## TiNbC [P3m1]
DFT-r2SCAN results
N(E) within ~0.2 eV of EF: 0.943 states/eV per atom
average band velocity magnitude at EF: 2.703 10⁵ m/s
direction-averaged Drude plasma frequency: 4.267 eV
in-plane Drude plasma frequency: 4.296 eV
free-carrier plasma energy in the c direction: 4.208 eV
orientationally averaged ρλ figure of merit: 8.342 10⁻¹⁶ Ω m²

## Cs2AgNbSe4 [I-4]
r²SCAN+rVV10 results
ΔEf: -1.02 eV/atom

## PdAgSn2 [P-3m1]
DFT-r2SCAN results
bulk modulus B0: 85 GPa

## ZnTe, -1% biaxial strain in the (110) plane
DFT-PBEsol results
directional harmonic mean hole mass ⟨1/mh*⟩⁻¹: 0.188 m_0
Hill-averaged shear modulus GH: 24.22 GPa
E_VRH: 63.32 GPa
strain energy Es: 2.334 meV/atom
ν_VRH: 0.307
measured: unstrained ZnTe (F-43m): shear modulus 23.5 GPa, Poisson's ratio 0.3 (isotropic average of measured elastic constants); unstrained ZnTe (zincblende, F-43m): hole mass 0.65 m_e (300 K), Young's modulus 64 GPa (isotropic polycrystal average)

## VS2, two-dimensional structure
DFT (LDA) results
electron work function: 5.71 eV

## wurtzite MgSe (11-20) surface, 6.3 Å film
PW91 results
surface IP: 6.04 eV

## alpha-Hf
rev-vdW-DF2 results
wavenumber of the lowest-lying optical phonon at the Brillouin zone centre (negative if imaginary): 66.01 cm^-1

## ordered BaHf0.5Ti0.5Se3 [Pmm2]
DFT-PBE results
ρ_calc: 5.833 g/cm3
⟨dNN⟩: 2.732 Å
lattice parameter a: 5.169 Å
unit-cell edge length b: 10.24 Å
lattice parameter c: 5.243 Å
⟨dNN⟩ (Hf site, 6-fold coordination): 2.612 Å

## ScHSe [P-6m2]
DFT-r2SCAN results
ρ_calc: 4.98 g/cm3
energy above the convex hull of competing phases: -52 meV/atom
cohesive energy: 4.38 eV/atom

## CaPd2As2 [I4/mmm]
r²SCAN+rVV10 results
ρ_calc: 7.16 g/cm3
energy above the convex hull of competing phases: 14 meV/atom
cohesive energy: 4.25 eV/atom
density of states at the Fermi level: 0.35 per eV per atom

## magnesium-doped CuAlO2 with a dopant concentration of 10^16.6 cm⁻³, grown at 880 °C with anion and copper shares of 0.6 and 1 respectively
VASP (PBEsol) results
decimal logarithm of the compensation charge density in cm⁻³: 13.98

## ordered In0.25Ga0.75Se [R3m]
r²SCAN+rVV10 results
computed bandgap: 1.15 eV